Simulation summary

Formula; Symmetry; System; Theory; Remark; Result; observed
Sc2NbVO7; Cm; -; r2SCAN; -; largest atomic spin magnetic moment 1.460 Bohr magnetons; -
CaRhIn5; P4/mmm; -; r2SCAN; -; "imaginary part of the interband dielectric function at 3 eV 11; imaginary part of the interband dielectric function at 5 eV 5.0"; -
Ta2NbC3; Immm; -; r2SCAN; -; "G 227 GPa; Young's modulus 555 GPa; Poisson's ratio σ 0.22; calculated density 12.2 g/cm^3; hydrostatic bulk modulus 331 GPa; universal elastic anisotropy index 0.26"; -
Nowotny–Juza LiZnP (110)/tetragonal BaTiO3 (110) heterojunction; -; -; r2SCAN+rVV10 with HSE06 band edges; -; "valence-band edge of the film above that of the substrate 3.11 eV; conduction-band edge of the film above that of the substrate 1.68 eV"; -
Nb3PTe3; P6_3/m; -; r2SCAN; -; "principal component of the electric field gradient at the niobium site -3.61 ×10²¹ V/m²; electric field gradient asymmetry η at the niobium nucleus 0.36; magnitude of C_Q(Nb) 27.9 MHz; highest zero-field quadrupole resonance frequency of the Nb nuclei 4.60 MHz; principal component of the electric field gradient at the phosphorus site -0.07 ×10²¹ V/m²; electric field gradient asymmetry η at the phosphorus nucleus 0.00"; -
C18H13BrSe; P-1; -; HSE06; -; "calculated minimum direct band gap 3.28 eV; calculated E_gap with SO coupling 3.28 eV"; -
BiMgPtO6; P4_2nm; -; r2SCAN; -; "elastic stiffness constant C11 203 GPa; elastic stiffness constant C12 155 GPa; elastic stiffness constant C13 115 GPa; elastic stiffness constant C33 343 GPa; elastic stiffness constant C44 72.4 GPa; elastic stiffness constant C66 153 GPa"; -
SrPt3Al5; Cmcm; -; r2SCAN; -; "Sr 4d contribution to N(E_F) in states per eV per Sr atom 0.45; Pt 5d contribution to N(E_F) in states per eV per Pt atom 0.20; Al 3p contribution to N(E_F) in states per eV per Al atom 0.32"; -
cubic CuBr (110)/orthorhombic Sc2Se3 (001); -; -; r2SCAN+rVV10; -; "work of separation 0.808 J/m^2; minimum interfacial distance 2.30 Å; interface dipole Δ 0.0753 eV"; -
Pb3V2O7; I4/mmm; -; HSE06; -; largest atomic spin magnetic moment 1.110 Bohr magnetons; -
MgTi2O5; Pmmn; -; PBEsol; -; formation energy per atom -2.92 eV per atom; MgTi2O5 (Cmcm): formation enthalpy = -2508 kJ/mol (powder, 298 K, quoted from thermochemical tables)
MgBeZn4S6; Cm; uniaxially strained by +2% along [100]; r2SCAN; -; volume per atom 19.3 Å³/atom; -
FeSi0.5Rh0.5; Pm-3m; statistically disordered mixed crystal; r2SCAN; The cell didn't keep the structure that is given, since its atoms moved up to 1.6 Å from their sites and it was strained by 10%, so its values are those of a distorted form; "enthalpy of mixing 62.8 meV per atom; regular-solution coefficient of the mixing energy 0.502 eV per shared site; net spin magnetization 1.42 μB per atom; calculated density 7.95 g/cm^3; volume in excess of the Vegard's law prediction 9.9 %"; -
Ba3Cu2; P-3m1; -; r2SCAN; -; "colour parameter L* 62; a* value 27; b* value -11; CIE 1976 a,b chroma 29"; -
CaTi7Co16Ge8; Fm-3m; -; r2SCAN; -; "maximum magnetic moment on an individual atom 1.15 Bohr magnetons; saturation magnetization 0.41 T; abs((N_↑ − N_↓)/(N_↑ + N_↓)) at E_F 100 %; E(lowest non-FM order) − E(FM) 26 meV per magnetic atom"; -
paraelectric LiNbO3; R-3c; (01-15) surface plane; r2SCAN+rVV10; perhaps lowered by a distortion; surface formation energy 1.19 J/m^2; -